{"compound": "Si3C", "space_group": "Pmn21", "system": "-1% biaxial strain in the (100) plane", "method": "DFT (PBEsol)", "calculated band gap [eV]": 0.00}
{"compound": "tetragonal intermetallic PdPtSn4", "space_group": "P4/mmm, tetragonal", "method": "HISS+SOC", "calculated band gap [eV]": 0.00}
{"compound": "trigonal AlThSbO6", "space_group": "P312, trigonal", "method": "r2SCAN meta-GGA", "calculated band gap [eV]": 4.55}
{"compound": "ZnHg4Se4Te", "space_group": "I-4m2", "method": "HISS", "calculated band gap [eV]": 0.35}
{"compound": "hexagonal ZnTe", "space_group": "P63mc, hexagonal", "method": "HSE06+D3", "calculated band gap [eV]": 2.45, "lab value": "ZnTe (P63mc): band gap 2.3 eV (nanostructure, micro-photoluminescence of single nanowires at room temperature)"}
{"compound": "trigonal rubidium thallium cadmium bromide RbTlCdBr6", "space_group": "P312, trigonal", "method": "HSE06 hybrid DFT", "calculated band gap [eV]": 2.66}
{"compound": "hexagonal intermetallic ScZrIn", "space_group": "P63/mmc, hexagonal", "method": "MS1", "calculated band gap [eV]": 0.00}
{"compound": "orthorhombic InAsS3", "space_group": "Pnma, orthorhombic", "method": "HSE06 hybrid DFT", "calculated band gap [eV]": 1.66}
{"compound": "tetragonal ordered TiPtGe0.5Si0.5", "space_group": "P-4m2, tetragonal", "method": "LAK", "calculated band gap [eV]": 1.13}
{"compound": "orthorhombic RhAsS", "space_group": "Pca21, orthorhombic", "system": "(010) slab, 17.3 Å thick", "method": "DFT (PBEsol)", "calculated band gap [eV]": 0.23, "lab value": "bulk RhAsS (phase not stated): band gap 1.2 eV"}
{"compound": "CO2", "space_group": "R-3c", "method": "HSE06+D3(BJ)", "calculated band gap [eV]": 8.46}
{"compound": "KNaNpO3", "space_group": "P21/m", "method": "HSE06 hybrid DFT", "calculated band gap [eV]": 2.94}
{"compound": "La4Hg3Zn", "space_group": "P4/mmm", "system": "at 8 GPa", "method": "r²SCAN+SOC", "calculated band gap [eV]": 0.00}
{"compound": "monoclinic potassium niobium oxide KNb13O33", "space_group": "C2/m, monoclinic", "method": "r2SCAN meta-GGA", "calculated band gap [eV]": 2.29}
{"compound": "hexagonal yttrium gold oxide YAuO2", "space_group": "P63/mmc, hexagonal", "system": "+3% axial strain in the [11-20] direction", "method": "GW (G₀W₀@PBE)", "calculated band gap [eV]": 3.57}
{"compound": "orthorhombic ordered InP0.4Sb0.6", "space_group": "Imm2, orthorhombic", "method": "HISS+SOC", "calculated band gap [eV]": 0.46}
{"compound": "monoclinic strontium lead tin oxide Sr2PbSnO6", "space_group": "P21/c, monoclinic", "system": "under 4 GPa pressure", "method": "HSE06 hybrid DFT", "calculated band gap [eV]": 2.59}
{"compound": "hexagonal titanium tin bismuth nitride Ti4SnBiN2", "space_group": "P-6m2, hexagonal", "system": "(11-20) slab, 8.0 Å thick", "method": "HSE12", "calculated band gap [eV]": 0.00}
{"compound": "trigonal ordered Sn0.5Ge0.5S0.5Se1.5", "space_group": "P3m1, trigonal", "system": "biaxially strained by +1.6% in the (0001) plane", "method": "HSE06+D3", "calculated band gap [eV]": 0.69}
{"compound": "triclinic strontium bismuth oxide Sr6Bi2O11", "space_group": "P1, triclinic", "method": "HSE06 hybrid DFT", "calculated band gap [eV]": 3.08}
{"compound": "Ge3MoF9", "space_group": "Cc", "method": "r²SCAN+U", "calculated band gap [eV]": 4.06}
{"compound": "monoclinic mercury thallium tin iodide HgTl2SnI4", "space_group": "C2/m, monoclinic", "method": "DFT-LDA", "calculated band gap [eV]": 1.38}
{"compound": "cubic SiF4", "space_group": "I-43m, cubic", "system": "under 2 GPa pressure", "method": "HSE06+D3(BJ)", "calculated band gap [eV]": 10.33}
{"compound": "triclinic TeSO5", "space_group": "P-1, triclinic", "method": "HSE06 hybrid DFT", "calculated band gap [eV]": 4.86}